1. intermetallic Ca3Au2Zn9 (C2/m, No. 12): r2SCAN+SOC D(E) averaged from about 0.4 eV below to about 0.4 eV above EF 0.367 states/eV per atom
2. C28H26Mn2N4O10 (P-1, No. 2): r2SCAN+rVV10 shifted to the HSE06 gap refractive index for 589 nm light polarised at an angle of 25° to the a-axis 1.56, index of refraction at 589 nm for light polarized 29° from the c-axis 1.82, 589 nm refractive index along an indicatrix axis inclined at 46° to b 1.94
3. C13H12Br2N2Zn (P-1, No. 2): r2SCAN+rVV10 shifted to the HSE06 gap refractive index for 589 nm light polarised at an angle of 7° to the a-axis 1.70, 589 nm refractive index along an indicatrix axis inclined at 20° to b 1.92, n(589 nm) nearly ⊥ ab 2.51
4. calcium magnesium sulfide CaMgS2 (I4_1/amd, No. 141): DFT (r2SCAN) calculated band-gap energy 3.33 eV
5. intermetallic ErGa3 (Pm-3m, No. 221): DFT (r2SCAN) real part ε1 of the complex permittivity for 633 nm light -13, Im(ε) at 633 nm 35
6. K6PtSb2 (R-3m): r2SCAN+rVV10 D_calc 3.52 g/cm3, E_hull (compound itself excluded from the hull) 45 meV per atom, cohesive energy per atom 2.38 eV per atom
7. SmInSnBr6 (P312): r2SCAN+rVV10 shifted to the HSE06 gap (remark: 4f levels left out) optical absorption edge at 1 μm⁻¹ (direct transitions only) 3.58 eV, calculated absorption onset relative to the band gap 0.16 eV, optical absorption edge at 10 μm⁻¹ (direct transitions only) 3.82 eV, direct contribution to the absorption coefficient at 589 nm 0.00 per μm, η_max of an ideal 0.5 μm thick solar cell (direct transitions only) 0.9 %
8. intermetallic Pd6AuSn (P4/mmm, No. 123): DFT (r2SCAN) volume-specific absorption cross-section σ_abs/V of a small sphere in H₂O (400–700 nm) 19 μm²/μm³, volume-specific absorption cross-section σ_abs/V of a small sphere in H₂O (700–1350 nm) 4.9 μm²/μm³
9. NiPdIO6 (P4_2nm, No. 102): DFT (r2SCAN) magnetization M 0.15 μB/atom
10. potassium cadmium fluoride K2Cd2F7 (Cmmm, No. 65): DFT (r2SCAN) volume 16.0 Å3/atom
11. AlSb (P42/mnm), -1.5% uniaxial strain along [110]: DFT (r2SCAN) lowest zone-center optical phonon frequency (negative if imaginary) 18.15 cm⁻¹, directionally averaged lattice thermal conductivity κL at 300 K 18.54 W/m-K, phonon thermal conductivity perpendicular to the c-axis at 300 K 15.91 W/m-K, lattice thermal conductivity in the c direction at 300 K 23.81 W/m-K, isotopically pure lattice thermal conductivity κ_pure at 300 K, averaged over x, y and z 18.89 W/m-K [experiment: unstrained AlSb (F-43m): thermal conductivity 0.6 W/(cm K), or 60 W/(m K) (298 K, lattice part), thermal conductivity 0.57 W/(cm K) (300 K, lattice part); unstrained AlSb (zincblende, F-43m): thermal conductivity 0.56 W/(cm K) (300 K)]
12. LaCuSi (P63/mmc), -3% uniaxial strain along [11-20]: DFT (PBEsol) volume 20.5 Å3/atom [experiment: unstrained LaCuSi (P63/mmc): volume 21.41 Å³/atom (diffraction)]
13. TaGeSi (P4/nmm, No. 129): DFT (r2SCAN) Fermi-level density of states 0.41 per eV per atom
14. barium silver tungsten oxide BaAgW2O8 (P-1, No. 2): DFT (r2SCAN) ΔHf -2.20 eV per atom
15. calcium lead iodide Ca2PbI6 (P-31m, No. 162), 2D sheet, 2-layer stack: MACE-MPA-0+D3(BJ) (machine-learned potential) cleaving energy 0.18 J m⁻²
16. intermetallic CaLa2Au6 (P6/mmm, No. 191): DFT (r2SCAN) lanthanum 5d occupation number per atom 2.2, centre of gravity of the occupied La 5d states with respect to the Fermi energy -2.87 eV, lanthanum 4f occupation number per atom 0.2, centre of gravity of the occupied La 4f states with respect to the Fermi energy -2.37 eV, gold 5d occupation number per atom 9.7, centre of gravity of the occupied Au 5d states with respect to the Fermi energy -4.64 eV
17. strontium samarium rhodium oxide Sr3SmRhO6 (R-3c, No. 167), 300 K: DFT (r2SCAN) frequency below which phonons contribute 50% of κL 65 cm⁻¹, frequency below which phonons contribute 90% of κL 169 cm⁻¹
18. Ba2(NO3)(OH)3 (P-62m, No. 189): DFT (r2SCAN) band center of the strongest IR absorption 1398 cm⁻¹, absolute infrared intensity of the most intense band 2181 km/mol, sum of IR intensities 4497 km/mol, maximum polar-mode LO frequency ωLO 3773 cm⁻¹
19. Ge2Se3 (R-3m), P substituting for Se (6-fold site), 1 in 21: DFT (PBEsol) D(E) averaged from about 0.4 eV below to about 0.4 eV above EF 0.417 states/eV per atom
20. strontium chromium nitride Sr3CrN3 (P6_3/m, No. 176): HSE06+SOC σ/τ (undoped, 300 K) 44 ×10¹⁸ per Ω m s, σ/τ (undoped, 600 K) 44 ×10¹⁸ per Ω m s, σ/τ (undoped, 900 K) 45 ×10¹⁸ per Ω m s
21. Nb2WAl (P4/mmm): DFT (PBEsol) (remark: without LO-TO splitting) highest phonon wavenumber at q = 0 (without LO–TO splitting) 309 cm⁻¹
22. P-6m2 WC(10-10) on F-43m VFeSb(100): r2SCAN+rVV10 with HSE06 band edges (remark: this method failed a lab check: a barrier's change between two metals on one substrate) ΦBn 0.94 eV, ΦBp 0.50 eV
23. W3Fe5 (P4/mmm): MACE-MPA-0 (machine-learned potential) lowest zone-center optical phonon frequency (negative if imaginary) 65.12 cm⁻¹
24. film of Cu2HgGeS4(001) on Ga2AsP(100) [zincblende (110)], coincidence cell 2: r2SCAN+rVV10 with HSE06 band edges VBO (Cu2HgGeS4 − Ga2AsP) -0.164 eV, CBO (Cu2HgGeS4 − Ga2AsP) -0.840 eV